First-principles data

Q: What does r2SCAN give for Y3CoSi2 [Pnma]?
A: The ΔH_f is -0.7 eV atom⁻¹.

Q: What does r2SCAN+rVV10 give for TiZnBi2O6 [No. 8]?
A: The elastic constant C11 is 211 GPa, the elastic constant C12 is 44.9 GPa, the elastic constant C13 is 57.4 GPa, the elastic constant C22 is 223 GPa, the elastic constant C23 is 57.6 GPa and the elastic constant C33 is 74.7 GPa.

Task: estimate the r2SCAN+rVV10 with HSE06 band edges result for Si (111) with an AgGaS2 (103) overlayer, lattice match 3.
Answer: valence band offset ΔE_v (positive if lower in the substrate) -0.532 eV and conduction band offset ΔE_c (positive if lower in the substrate) 0.623 eV

Task: estimate the r2SCAN result for Ag3NSeO3 [R3c].
Answer: mean atoms-in-molecules (AIM) charge on Ag 0.60 e, mean atoms-in-molecules (AIM) charge on N -1.18 e, mean atoms-in-molecules (AIM) charge on Se 2.66 e and mean atoms-in-molecules (AIM) charge on O -1.10 e

Q: What does SevenNet-0+D3(BJ) (machine-learned potential) give for Au3Na2KP2 [No. 166]?
A: The elastic constant C44 is 12.37 GPa, the Poisson's ratio (Voigt–Reuss–Hill average) is 0.359, the longitudinal wave velocity of the polycrystalline aggregate is 2.718 km/s, the v_t (polycrystal) is 1.274 km/s and the Debye temperature from elastic wave velocities is 151.5 K.

Q: What does r2SCAN give for ZnHf2As [No. 11]?
A: The unscreened intraband plasma energy is 3.82 eV, the minimum Drude plasma frequency over polarization directions is 2.62 eV, the ħω of the lowest plasmon is 18.28 eV, the absorptance averaged over the solar spectrum in the opaque limit is 49 %, the visible transmittance T_vis at a film thickness of 10 nm is 28 % and the width of the energy range where the principal components of Re ε differ in sign is 0.00 eV.

Task: estimate the r2SCAN+rVV10 result for GaYBa [No. 63].
Answer: distance to the convex hull 108 meV atom⁻¹, cohesive energy (E_coh) 3.61 eV atom⁻¹ and mass per unit volume 4.52 g/cm3

Task: estimate the r2SCAN result for K2Ir3O9 [I23].
Answer: number of electrons in occupied 3p states per K atom 6.0, K 3p-band center vs. E_F (occupied states) -12.54 eV, number of electrons in occupied 5d states per Ir atom 6.3, Ir 5d-band center vs. E_F (occupied states) -4.55 eV, number of electrons in occupied 2p states per O atom 4.8 and O 2p-band center vs. E_F (occupied states) -3.92 eV

Task: estimate the r2SCAN+rVV10 result for IrSbSe4 [No. 12].
Answer: ΔH_f -0.4 eV atom⁻¹

Task: estimate the r2SCAN result for CrBaO4 [No. 88].
Answer: distance to the convex hull 27 meV atom⁻¹, cohesive energy (E_coh) 5.37 eV atom⁻¹ and mass per unit volume 4.48 g/cm3
In experiments on CrBaO4 (Pnma), the density is 4490 kg/m³ (293 K).

Q: What does r2SCAN give for Au4MgY [No. 12]?
A: The Fermi-level DOS including spin-orbit effects is 0.38 per eV per atom.

Task: estimate the r2SCAN result for a self-trapped electron in AuAsO4 [C2/c].
Answer: E_ST 0.61 eV, trap level below the conduction band edge 1.40 eV, lattice deformation energy 0.79 eV and activation energy for hopping 0.26 eV

Q: What does r2SCAN+rVV10 give for RhNb2Se6 [No. 12]?
A: The mean atoms-in-molecules (AIM) charge on Rh is 0.11 e, the mean atoms-in-molecules (AIM) charge on Nb is 1.64 e and the mean atoms-in-molecules (AIM) charge on Se is -0.57 e.

Q: What does r2SCAN give for Ga2Ni3As [No. 62]?
A: The mass per unit volume is 8.12 g/cm3, the cohesive energy (E_coh) is 4.08 eV atom⁻¹ and the total density of states (TDOS) at E_F is 0.309 per eV per atom.

Q: What does r2SCAN+rVV10 with HSE06 band edges give for Fm-3m KF(100) on R-3 MnTiO3(0001)?
A: The valence band offset ΔE_v (positive if lower in the substrate) is -3.91 eV and the conduction band offset ΔE_c (positive if lower in the substrate) is 1.13 eV.

Task: estimate the HSE06 result for the (102) facet of BeZn3Se4 [No. 121] (Se termination above Zn3BeSe2, from the bulk band edges).
Answer: surface ionization potential (IP) 6.3 eV

Q: What does HSE06 give for an interstitial H atom in Ba2P2Se6 [No. 14] (remark: further charges may be stable)?
A: The (+/-) CTL above the VBM is 1.67 eV and the (+/-) CTL below the CBM is 1.46 eV.

Task: estimate the PBEsol result for the (11-20) facet of GaZnZr4C2 [No. 187] (4.9 Å thick).
Answer: work function Φ 3.4 eV

Task: estimate the r2SCAN result for Ir3NiHf4 [No. 139].
Answer: calculated E_g^SOC 0.00 eV

Q: What does r2SCAN+rVV10 give for Bi5La8Te [No. 82]?
A: The ρλ product along the least favorable axis is 43.6 ×10⁻¹⁶ Ω m² and the spin polarisation of the current is -9 %.

Q: What does HSE06 give for α-CsCl [Pm-3m] (on the r2SCAN+rVV10 structure)?
A: The calculated VBM–CBM gap is 6.7 eV.
Experiment gives it a band gap of 8.3 eV.

Task: estimate the LDA result for AlHfSc2C [No. 123].
Answer: ΔH_f -0.6 eV atom⁻¹

Q: What does r2SCAN give for a random alloy of SnO1.875Te0.125 [P42/mnm] (remark: The cell didn't keep the structure that is given, since its atoms moved up to 2.2 Å from their sites, so its values are those of a distorted form; The semilocal gap was 1.58 eV narrower at other k-points than at the end members' valleys, so the gap is too wide by about that)?
A: The ΔH_f is -1.6 eV atom⁻¹.

Q: What does r2SCAN+rVV10 give for C4H6ClCuN10 [No. 13]?
A: The valence-band separation E_v1 − E_v2 is 0.09 eV.